Experimental results

Task: give the experimental result for Ti3AlCN (P63/mmc, 298 to 1473 K).
Answer: linear thermal expansion coefficient 7.5 10⁻⁶/K

Q: What linear thermal expansion coefficient has been measured for MnAu2 (I4/mmm, polycrystal, 295 to 403 K)?
A: 25 10⁻⁶/K.